crystal & symmetry & theory & result & experiment \\
\hline
Ni3Pd13 & Amm2 & DFT (r2SCAN) & convex hull distance ΔE$_{hull}$ 20 meV/atom; cohesive energy E$_{c}$ 4.20 eV atom⁻¹; N(E$_{F}$) 0.86 per eV per atom; bare Sommerfeld coefficient 32.3 mJ/(mol K²); density 11.28 g/cm3 & - \\
Al$_{3}$Ni$_{6}$V & P2$_{1}$/m, monoclinic & DFT (r2SCAN) & convex hull distance ΔE$_{hull}$ 52 meV/atom; cohesive energy E$_{c}$ 4.78 eV atom⁻¹; N(E$_{F}$) 0.57 per eV per atom; bare Sommerfeld coefficient 13.4 mJ/(mol K²); density 7.01 g/cm3 & - \\
F$_{6}$NbRb & R$\bar{3}$, rhombohedral & DFT (r2SCAN) & Cv (T = 50 K) 64.8 J/(mol K); Cv (T = 100 K) 106.4 J/(mol K); Cv (T = 200 K) 147.2 J/(mol K); Cv (T = 298 K) 168.0 J/(mol K); Cv (T = 600 K) 189.6 J/(mol K); Cv (T = 1000 K) 196.0 J/(mol K) & - \\
MgZr3N & Cmcm & DFT (r2SCAN) & convex hull distance ΔE$_{hull}$ 33 meV/atom; cohesive energy E$_{c}$ 5.52 eV atom⁻¹; N(E$_{F}$) 0.47 per eV per atom; bare Sommerfeld coefficient 5.50 mJ/(mol K²); density 5.55 g/cm3 & - \\
AuCaZn$_{11}$ & C2/m, monoclinic & DFT (r2SCAN) & convex hull distance ΔE$_{hull}$ 52 meV/atom; cohesive energy E$_{c}$ 1.85 eV atom⁻¹; N(E$_{F}$) 0.34 per eV per atom; bare Sommerfeld coefficient 10.3 mJ/(mol K²); density 7.76 g/cm3; DFT+SOC formation energy -0.188 eV atom⁻¹ & - \\
Ga$_{8}$Ni$_{3}$Zr$_{3}$ & C2/m, monoclinic & DFT (r2SCAN) & convex hull distance ΔE$_{hull}$ 93 meV/atom; cohesive energy E$_{c}$ 4.34 eV atom⁻¹; N(E$_{F}$) 0.59 per eV per atom; bare Sommerfeld coefficient 19.6 mJ/(mol K²); density 7.71 g/cm3 & - \\
Au$_{3}$Mg$_{5}$Zn & P6$_{3}$/mcm, hexagonal & DFT (r2SCAN) & convex hull distance ΔE$_{hull}$ 36 meV/atom; cohesive energy E$_{c}$ 2.71 eV atom⁻¹; N(E$_{F}$) 0.30 per eV per atom; bare Sommerfeld coefficient 6.30 mJ/(mol K²); density 7.97 g/cm3; DFT+SOC formation energy -0.466 eV atom⁻¹ & - \\
GaPtScSi & Cmc2$_{1}$, orthorhombic & DFT (r2SCAN) & convex hull distance ΔE$_{hull}$ 56 meV/atom; cohesive energy E$_{c}$ 5.22 eV atom⁻¹; N(E$_{F}$) 0.26 per eV per atom; bare Sommerfeld coefficient 2.48 mJ/(mol K²); density 8.68 g/cm3; DFT+SOC formation energy -0.910 eV atom⁻¹ & - \\
Au$_{4}$Cu$_{9}$Sr & I4/mcm, tetragonal & r2SCAN, harmonic & upper edge divided by lower edge of the lowest-frequency gap in the r2SCAN phonon spectrum (set to 1 without a gap) 1.05; zero-point energy (ZPE) calculated with r2SCAN 25.0 meV/atom; vibrational contribution to the entropy at 298 K using the r²SCAN functional 543 J/(mol K) & - \\
NbIrPb & F-43m & PET-OMAD-S (machine-learned potential) & lowest optical-branch frequency at the BZ center (negative for an imaginary mode) 157.4 cm-1; orientation-averaged linear thermal expansion coefficient α$_{L}$(300 K) 4.402 10⁻⁶/K; Grüneisen constant γ at 300 K 1.134; C$_{p}$(300 K) 72.06 J/(mol K); entropy at 298.15 K 113.52 J/(mol K) & - \\
PdSi$_{3}$Y$_{2}$ & Imm2, orthorhombic & DFT (r2SCAN) & convex hull distance ΔE$_{hull}$ 56 meV/atom; cohesive energy E$_{c}$ 5.30 eV atom⁻¹; N(E$_{F}$) 0.48 per eV per atom; bare Sommerfeld coefficient 6.72 mJ/(mol K²); density 5.26 g/cm3 & - \\
α-Sr & - & PET-OMAD-S (machine-learned potential) & orientation-averaged linear thermal expansion coefficient α$_{L}$(300 K) 23.61 10⁻⁶/K; Grüneisen constant γ at 300 K 1.046; C$_{p}$(300 K) 25.24 J/(mol K); entropy at 298.15 K 53.66 J/(mol K) & linear thermal expansion coefficient 22.5 10⁻⁶/K (298 K, CRC Handbook value), Grüneisen parameter 0.9, heat capacity 25.1 J/(mol K) (fcc), standard entropy 54.4 J/(mol K) (298 K) \\
NbTiZn$_{4}$ & F$\bar{4}$3m, cubic & PBEsol+DMFT & γ$_{el}$ 21.864 mJ/(mol K²) & - \\
AuGe$_{3}$Pt & C2/m, monoclinic & DFT (r2SCAN) & convex hull distance ΔE$_{hull}$ 68 meV/atom; cohesive energy E$_{c}$ 4.28 eV atom⁻¹; N(E$_{F}$) 0.35 per eV per atom; bare Sommerfeld coefficient 4.15 mJ/(mol K²); density 10.57 g/cm3; DFT+SOC formation energy -0.139 eV atom⁻¹ & - \\
AgRhPuO6 & C2/c & DFT (r2SCAN) & convex hull distance ΔE$_{hull}$ 94 meV/atom; cohesive energy E$_{c}$ 4.63 eV atom⁻¹; N(E$_{F}$) 0.34 per eV per atom; bare Sommerfeld coefficient 7.20 mJ/(mol K²); density 7.89 g/cm3; DFT+SOC formation energy -1.523 eV atom⁻¹ & - \\
Ni3In with Pt on 4 of 18 Ni sites and Zn on 1 of 6 In sites & - & DFT (r2SCAN) & relative volume change upon formation from the pure elements -9.77 %; enthalpy of formation -0.164 eV/atom; E$_{hull}$ (compound itself excluded from the hull) 0.090 eV/atom & - \\
FePt$_{3}$Rh$_{12}$ & P4/mmm, tetragonal & DFT (r2SCAN) & convex hull distance ΔE$_{hull}$ 35 meV/atom; cohesive energy E$_{c}$ 5.48 eV atom⁻¹; N(E$_{F}$) 1.33 per eV per atom; bare Sommerfeld coefficient 50.1 mJ/(mol K²); density 13.95 g/cm3; DFT+SOC formation energy -0.046 eV atom⁻¹ & - \\
Mn$_{3}$O$_{24}$P$_{6}$V & R3, rhombohedral & r2SCAN+U & convex hull distance ΔE$_{hull}$ 56 meV/atom; N(E$_{F}$) 0.39 per eV per atom; bare Sommerfeld coefficient 30.9 mJ/(mol K²); density 3.19 g/cm3 & - \\
Ti4AlSb & C2/m & PBEsol+DMFT & γ$_{el}$ 15.270 mJ/(mol K²) & - \\
Ti4TaC5 & I4/m & r2SCAN, harmonic & upper edge divided by lower edge of the lowest-frequency gap in the r2SCAN phonon spectrum (set to 1 without a gap) 1.1; zero-point energy (ZPE) calculated with r2SCAN 81.0 meV/atom; vibrational contribution to the entropy at 298 K using the r²SCAN functional 139 J/(mol K) & - \\
Mn3FeN3 & P63/mmc & DFT (r2SCAN) & convex hull distance ΔE$_{hull}$ 90 meV/atom; cohesive energy E$_{c}$ 4.52 eV atom⁻¹; N(E$_{F}$) 0.33 per eV per atom; bare Sommerfeld coefficient 5.46 mJ/(mol K²); density 5.36 g/cm3 & - \\
HO$_{6}$SrTeV & P2$_{1}$/c, monoclinic & DFT (r2SCAN) & S$_{vib}$ at 50 K 20 J/(mol K); S$_{vib}$ at 100 K 65 J/(mol K); S$_{vib}$ at 200 K 146 J/(mol K); S$_{vib}$ at 298 K 211 J/(mol K); S$_{vib}$ at 600 K 350 J/(mol K); S$_{vib}$ at 1000 K 466 J/(mol K) & - \\
Fe5CoRh2 & I4/mmm & DFT (r2SCAN) & convex hull distance ΔE$_{hull}$ 2 meV/atom; cohesive energy E$_{c}$ 5.07 eV atom⁻¹; N(E$_{F}$) 0.21 per eV per atom; bare Sommerfeld coefficient 3.84 mJ/(mol K²); density 9.05 g/cm3 & - \\
AuGa$_{2}$Y$_{2}$ & C2/m, monoclinic & DFT (r2SCAN) & convex hull distance ΔE$_{hull}$ 17 meV/atom; cohesive energy E$_{c}$ 4.31 eV atom⁻¹; N(E$_{F}$) 0.39 per eV per atom; bare Sommerfeld coefficient 4.60 mJ/(mol K²); density 7.79 g/cm3; DFT+SOC formation energy -0.859 eV atom⁻¹ & - \\